Computed values

Re<sub>2</sub>NiIr<sub>2</sub> (I4/mmm); r²SCAN (remark: the magnetic order is undecided); net spin moment: 0.0 μB/atom
InSnF<sub>3</sub> (R3m); r2SCAN with independent particles and HSE06's gap, at 589 nm; double refraction at 589 nm (if that is longer than the direct-gap wavelength): 0.697; index of refraction at λ = 589 nm (if hν is below the direct bandgap): 2.36
Si2GeSn (P-4m2), +2% biaxial strain in the (001) plane; GFN1-xTB (tight binding); E<sub>strained</sub> − E<sub>unstrained</sub>: 5.466 meV/atom; mean in-plane stress σ<sub>∥</sub> (positive = tensile): 1.722 GPa
hexagonal close-packed Ti, (0001)-plane biaxial strain: -0.8%; GGA-PBE; volume per atom: 17 A^3/atom [experimental value: unstrained Ti (P63/mmc): volume 17.66 Å³/atom (diffraction)]